First-principles data

Within HSE06+D3, SbBr3 in P63/mmc, #194 is found to have an atomic volume of 36 Å^3/atom. When SbBr3 (P212121) is measured, the volume is 34.39 Å³/atom (diffraction).
InAlSiO4 in Pnma was studied in r²SCAN+rVV10, where its atomic volume equals 14 Å^3/atom.
CaMg2N2 in P-3m1, #164 was studied in PBE, where its me* equals 0.22 mₑ.
Within r²SCAN+rVV10, SrPb2Se3 in P-3m1, #164 is found to have an atomic volume of 30 Å^3/atom.
Within PBE+D3(BJ), a two-dimensional crystal of SnHgSe2 in Cm, #8 (3 monolayers) is found to have a cleavage energy of 0.5 J m-2.
Within r2SCAN, WFeSi in Cmcm is found to have a calculated density of 12.06 g/cm^3, an energy above the lowest-energy combination of other phases of -66 meV/atom, a crystal binding energy relative to isolated atoms of 6.03 eV per atom and a total DOS at the Fermi energy of 0.44 per eV per atom.
Tl2SnF6 in P-3m1, #164 was studied in HSE06, where its computed Eg equals 5.3 eV.
scheelite EuAsO4 was studied in r2SCAN, where its atomic volume equals 12 Å^3/atom. Experiment gives EuAsO4 (I41/amd) a volume of 13.62 Å³/atom (295 K, diffraction).
Within PBEsol+SOC, Pb2SSe in P3m1 is found to have an orientationally averaged effective hole mass (harmonic average) of 0.275 mₑ.
Cs2NiSbAs in Ama2, #40 was studied in r2SCAN, where its atomic volume equals 35 Å^3/atom.
LiAg2O6 in P321, #150 (at the lattice parameters of LiAg2F6) was studied in PBEsol, where its computed Eg equals 0.0 eV.
Within r²SCAN+rVV10, vacancy-ordered double perovskite Rb2PtBr6 in Fm-3m is found to have a me* of 0.49 mₑ.
InGa2Se3 in Cmcm, #63 was studied in HSE06, where its computed lowest direct bandgap equals 1.54 eV.
FeCl3 in C2/c was studied in r²SCAN+rVV10, where its net magnetization equals 0.00 T and its E(lowest non-FM order) − E(FM) equals -23 meV per magnetic atom.
ordered TiNb2Hg0.5Zn0.5 in Pmmm, #47 was studied in r2SCAN, where its net magnetization equals 0.0 μB per atom.
Within r²SCAN+rVV10, Ca2AuN in Cmcm is found to have a compression modulus of 68 GPa.
TiNiPt2 in P4/mmm was studied in r2SCAN, where its E_f equals -0.8 eV per atom.
rock-salt NaCl in Fm-3m was studied in PBE, where its me* equals 0.40 mₑ.
KLiTe in P4/nmm, #129 (at p = 1 GPa) was studied in vdW-DF-C09, where its atomic volume equals 28 Å^3/atom. In experiments on KLiTe (P4/nmm) at ambient pressure, the volume is 30.12 Å³/atom (diffraction).
Within r2SCAN, TiTa2C2 in P-3m1 is found to have an E_f of -0.7 eV per atom.
Within MEAM (force field), diamond (C) (-0.8% uniaxial strain parallel to [001]) is found to have an atomic volume of 6 Å^3/atom. When unstrained C (Fd-3m) is measured, the volume is 5.67 Å³/atom (293 K, diffraction).
Within r2SCAN, orthorhombic MnCoGe is found to have a shear modulus μ of 65 GPa and a Young modulus of 170 GPa.
PbYCuSe3 in Cmcm, #63 was studied in HSE06, where its computed Eg equals 2.0 eV.
Within HSE06+D3, SiS2 in Pna21 is found to have an E_f of -0.7 eV per atom. As measured, SiS2 (Ibam) has a formation enthalpy of -250.6 kJ/mol (298 K).